{"formula": "Au6Ga", "sg": "R-3", "xc": "r²SCAN", "remark": "elastically unstable", "mass density [g/cm3]": 17}
{"formula": "ScZrIn", "sg": "I4mm", "xc": "r²SCAN", "electronic DOS in a window of about ±0.2 eV centered on the Fermi energy [states/eV per atom]": 0.656, "average band velocity magnitude at EF [10⁵ m/s]": 3.556, "directionally averaged bare plasma frequency [eV]": 3.724, "unscreened plasma energy in the basal plane [eV]": 4.315, "ωp ∥ c [eV]": 2.090, "mean ρ0 × λ over crystal directions [10⁻¹⁶ Ω m²]": 16.43}
{"formula": "CoCu3Al4", "sg": "P4/mmm", "case": "(104) slab, CoCu3Al4-terminated, with CoCu3Al4 beneath", "xc": "r²SCAN", "atom-projected moment m of the Co atoms closest to the surface [μB]": 0.99}
{"formula": "CaCo4Ge6", "sg": "I-42m", "xc": "r²SCAN", "remark": "metallic, and in good metals electrons carry most of the heat", "bulk/shear modulus ratio": 1.98, "longitudinal sound velocity [km s⁻¹]": 5.63, "vt [km s⁻¹]": 3.09, "mean sound speed [km s⁻¹]": 3.45, "θD [K]": 416, "minimum lattice thermal conductivity κ_min [W m⁻¹ K⁻¹]": 1.1}
{"formula": "cubic SrO(100)/tetragonal HfO2(001) junction, coincidence cell 2", "xc": "r²SCAN+rVV10", "W_sep [J/m²]": 0.906, "minimum interfacial distance [Å]": 1.97, "dipole-induced potential shift at the interface [eV]": -1.82}
{"formula": "AgWCl6", "sg": "P-1", "xc": "HSE", "theoretical VBM–CBM gap [eV]": 0.7}
{"formula": "KNpO2(CO3)", "sg": "P63/mmc", "xc": "r²SCAN", "E_above_hull [meV per atom]": 0.0, "E_coh [eV/atom]": 5.91, "mass density [g/cm3]": 5.39, "E_form (SOC) [eV/atom]": -2.531}
{"formula": "PdSi (palladium monosilicide)", "sg": "F-43m", "xc": "r²SCAN", "V/N [A^3/atom]": 20, "measured": "PdSi (Pnma): volume = 14.65 Å³/atom (diffraction)"}